Simulation summary

Within r2SCAN, AsO4Pd2 [P-1] is found to have an energy above hull of 135 meV/atom, a cohesive energy of 3.94 eV/atom, a states at Fermi level of 0.28 per eV per atom, an unenhanced Sommerfeld coefficient of 4.69 mJ/(mol K²) and a density of 6.39 g/cm³.

GaMgSb [Pnma] was studied in r2SCAN, where its isochoric heat capacity (50 K) equals 36.6 J/(mol K), its isochoric heat capacity (100 K) equals 57.9 J/(mol K), its isochoric heat capacity (200 K) equals 69.6 J/(mol K), its isochoric heat capacity (298 K) equals 72.3 J/(mol K), its isochoric heat capacity (600 K) equals 74.1 J/(mol K) and its isochoric heat capacity (1000 K) equals 74.7 J/(mol K).

Within r2SCAN, Pd2Te2Se [P21/m] is found to have an energy above hull of 50 meV/atom, a cohesive energy of 3.36 eV/atom, a states at Fermi level of 0.47 per eV per atom, an unenhanced Sommerfeld coefficient of 5.55 mJ/(mol K²), a density of 7.94 g/cm³ and a formation energy with spin-orbit coupling of -0.302 eV/atom.

CaIn2Mg5 [Immm] was studied in r2SCAN, where its energy above hull equals 29 meV/atom, its cohesive energy equals 2.12 eV/atom, its states at Fermi level equals 0.36 per eV per atom, its unenhanced Sommerfeld coefficient equals 6.88 mJ/(mol K²) and its density equals 3.31 g/cm³.

C5H5BF4KNO [Pbcm] was studied in r²SCAN+rVV10, where its isochoric heat capacity (50 K) equals 63 J/(mol K), its isochoric heat capacity (100 K) equals 112 J/(mol K), its isochoric heat capacity (200 K) equals 173 J/(mol K), its isochoric heat capacity (298 K) equals 221 J/(mol K), its isochoric heat capacity (600 K) equals 320 J/(mol K) and its isochoric heat capacity (1000 K) equals 376 J/(mol K).

Within PBEsol+DMFT, Mo2Ti [Fd-3m] is found to have an electronic heat capacity coefficient γ of 4.305 mJ/(mol K²).

Within PBEsol+DMFT, CoNi2InSb [P3m1] is found to have an electronic heat capacity coefficient γ of 14.030 mJ/(mol K²).

Al3AsP2 [Pmn21] was studied in r2SCAN, where its lowest optical phonon at the zone centre (negative if imaginary) equals 85.16 cm⁻¹, its mean linear thermal expansion coefficient at 300 K equals 3.459 10⁻⁶/K, its mean Grüneisen parameter at 300 K equals 0.545, its heat capacity at constant pressure at 300 K equals 125.94 J/(mol K) and its entropy at 298.15 K equals 135.42 J/(mol K).

GdO6RuSr2 [P21/c] was studied in r2SCAN, where its vibrational entropy (50 K) equals 19 J/(mol K), its vibrational entropy (100 K) equals 67 J/(mol K), its vibrational entropy (200 K) equals 162 J/(mol K), its vibrational entropy (298 K) equals 237 J/(mol K), its vibrational entropy (600 K) equals 393 J/(mol K) and its vibrational entropy (1000 K) equals 516 J/(mol K).

Within r2SCAN, AlB4BiGa2O12 [C2] is found to have an isochoric heat capacity (50 K) of 32 J/(mol K), an isochoric heat capacity (100 K) of 106 J/(mol K), an isochoric heat capacity (200 K) of 230 J/(mol K), an isochoric heat capacity (298 K) of 308 J/(mol K), an isochoric heat capacity (600 K) of 420 J/(mol K) and an isochoric heat capacity (1000 K) of 466 J/(mol K).

As measured, LaNi2P2 (I4/mmm) has a Sommerfeld coefficient of 7.4 mJ/(mol K²) (at low temperatures, from the heat capacity, on a polycrystal). Within r2SCAN, LaNi2P2 [P4/nmm] is found to have an energy above hull of 9 meV/atom, a cohesive energy of 5.07 eV/atom, a states at Fermi level of 0.40 per eV per atom, an unenhanced Sommerfeld coefficient of 4.75 mJ/(mol K²) and a density of 6.85 g/cm³.

NaCaVO4 [Cmcm] was studied in r2SCAN, where its isochoric heat capacity (50 K) equals 24.5 J/(mol K), its isochoric heat capacity (100 K) equals 64.4 J/(mol K), its isochoric heat capacity (200 K) equals 111.3 J/(mol K), its isochoric heat capacity (298 K) equals 134.4 J/(mol K), its isochoric heat capacity (600 K) equals 160.3 J/(mol K) and its isochoric heat capacity (1000 K) equals 169.4 J/(mol K).